Formula & Space group & Case & Method & Remark & Result & experimental value \\
\hline
sodium gallium iodide (NaGa$_2$I$_8$) & C2/m & - & r2SCAN+rVV10 & - & volume 39.9 Å³ per atom & - \\
AlBiTeO$_6$ & P312 & negative charge carriers (e⁻) & r2SCAN + spin-orbit coupling & - & Seebeck coefficient at 300 K (doping 1e+18 per cm³) -458 μV/K; Seebeck coefficient at 300 K (doping 1e+19 per cm³) -265 μV/K; Seebeck coefficient at 300 K (doping 1e+20 per cm³) -114 μV/K; Seebeck coefficient at 300 K (doping 1e+21 per cm³) -40 μV/K & - \\
SmNi₄Si & Cmmm & - & r²SCAN & - & permittivity at 633 nm (ε1) -8.1; permittivity at 633 nm (ε2) 17 & - \\
MgPd2 & C2/m & - & r²SCAN & - & plasma frequency 5.01 eV; rms Fermi velocity 6.99 ×10⁵ m/s; resistivity times mean free path 14.4 ×10⁻¹⁶ Ω m²; lowest plasma frequency 4.76 eV; highest plasma frequency 5.27 eV; resistivity times mean free path along best axis 13.1 ×10⁻¹⁶ Ω m² & - \\
GeSbTe3 & - & S substituting for Te (next to 1 Ge and 2 Sb) in a sheet, 4.17% S & MS0 & doubtful & work function 5.02 eV & - \\
intermetallic Y$_3$RhGa$_5$ & P-62m & - & r²SCAN & - & mean interband ε2 from 800 to 2500 nm 26 & - \\
NbC(100)/CaO(100) stack, fit 2 & - & - & r2SCAN+rVV10 & this method failed a lab check: work of separation & work of separation 0.654 J/m² & - \\
double perovskite ReFeCa$_2$O$_6$ & - & - & r2SCAN+U & - & bulk modulus 147 GPa & bulk modulus = 189 GPa (powder, 295 K, synchrotron XRD in a diamond anvil cell to about 30 GPa) \\
thulium tantalum boride (TmTa$_5$B$_{12}$) & Pmmm & - & r²SCAN & 4f moments left out & magnetic moment 0.00 μB per atom & - \\
intermetallic LaPt$_2$Zn$_2$ & I4/mmm & - & PBEsol + spin-orbit coupling & - & phonon-limited resistivity at 300 K 25.0 μΩ cm & - \\
pyrochlore-type scandium disilicate & - & Si$_\text{Sc}$, optimal growth conditions for forming the defect & r2SCAN with HSE06 band edges & - & formation energy with Fermi level at valence band top (charge +1) -1.52 eV; formation energy with Fermi level at valence band top (charge 0) 2.78 eV; formation energy with Fermi level at valence band top (charge -1) 8.18 eV & - \\
PbSnBrCl3 & Cmcm & - & HSE06 & - & calculated least direct gap 3.05 eV; calculated band gap with spin-orbit coupling 2.98 eV; calculated least direct gap with spin-orbit coupling 3.00 eV & - \\
SmCs$_3$P$_2$S$_8$ & P2$_1$/c & - & r2SCAN+rVV10 & 4f levels left out & calculated band gap 2.49 eV & - \\
silica (SiO$_2$) & P2$_1$3 & - & r2SCAN shifted to the HSE06 gap & - & refractive index at long wavelengths 1.45; electronic permittivity 2.11; refractive index at 589 nm 1.46; Abbe number 91; onset of direct absorption at 1 per μm 9.04 eV; calculated onset above band gap 1.46 eV & SiO2 (amorphous): electronic permittivity = 2.15 (high-frequency dielectric constant); SiO2 (quartz, P3121): refractive index = 1.553 (at 589.3 nm, 293 K) \\
intermetallic YCo$_2$In$_5$ & Immm & - & r²SCAN & - & mean spins with what they induce (Co) 1.15 μB & - \\
intermetallic Ba$_2$In$_3$Al$_4$Sn & P-4m2 & - & r²SCAN & - & absorption of a small sphere in water (400 to 700 nm) 11 μm²/μm³; absorption of a small sphere in water (700 to 1350 nm) 4.3 μm²/μm³ & - \\